Simulation summary

According to PBEsol, Ge1 Mg1 N2 (No. 166) has an atomic volume of 9.5 Å³/atom. According to PBEsol, C4 Hf1 Nb1 V2 (No. 25) has an atomic volume of 10.2 Å³/atom. At the HISS level, Ge2 Hf1 Ru3 Si1 Zr2 (No. 38) shows an atomic volume of 15.8 Å³/atom. According to PBEsol, SnGe (P-3m1) (at 2 GPa) has an atomic volume of 27.6 Å³/atom. According to r2SCAN, Li6 Pb3 Tl1 (No. 11) has an atomic volume of 20.8 Å³/atom. At the r2SCAN level, VNbC2 (Pmm2) shows an atomic volume of 10.4 Å³/atom. At the rigid-ion Morse (force field) level, Mg2 O6 Ti1 Zr1 (No. 146) (+2.4% equibiaxial strain in (11-20)) shows an atomic volume of 11.3 Å³/atom. According to r²SCAN+U, BaMn2F6 (P-31m) has an atomic volume of 16.7 Å³/atom. At the r2SCAN level, Si1 Sr2 Zn3 (No. 69) shows an atomic volume of 24.4 Å³/atom. According to r²SCAN+rVV10, Er2 Mg1 Se4 (No. 227) has an atomic volume of 27.1 Å³/atom. According to r2SCAN, Cd3ZnS4 (P-43m) (at 3 GPa) has an atomic volume of 22.9 Å³/atom. At the r2SCAN level, Ag1 As1 Ba1 Sr1 (No. 216) shows an atomic volume of 30.3 Å³/atom. At the r2SCAN level, Ga1 Ge1 Mn2 Ru4 (No. 166) shows an atomic volume of 13.3 Å³/atom. At the r2SCAN level, Ti5MoAl2 (I4/mmm) shows an atomic volume of 16.3 Å³/atom. At the MACE-MPA-0 (machine-learned potential) level, RuO2 (P42/mnm) shows an atomic volume of 11.0 Å³/atom. Experiment gives it a volume of 10.45 Å³/atom (diffraction). According to mBEEF, As1 Pd1 Sr1 (No. 109) has an atomic volume of 23.4 Å³/atom. At the r2SCAN level, Na3Au(S2O3)2·2H2O (No. 14) shows an atomic volume of 13.8 Å³/atom. According to vdW-DF-cx, Cu1 Ni1 Zn2 (No. 123) has an atomic volume of 12.0 Å³/atom. At the r²SCAN+U level, Au1 Bi1 Mn1 O5 (No. 55) shows an atomic volume of 12.8 Å³/atom. According to rev-vdW-DF2, Au1 Ge2 (No. 61) has an atomic volume of 19.9 Å³/atom. According to MACE-MPA-0 (machine-learned potential), Co2 Nb1 Si2 Ta1 (No. 115) has an atomic volume of 15.2 Å³/atom. At the r2SCAN level, As1 Sc4 Se3 (No. 139) shows an atomic volume of 20.4 Å³/atom. At the r2SCAN level, Au1 Gd1 Te2 (No. 156) shows an atomic volume of 31.2 Å³/atom. At the r2SCAN level, post-perovskite NaNiF3 shows an atomic volume of 10.9 Å³/atom. In experiments on it, the volume is 11.26 Å³/atom (293 K, diffraction).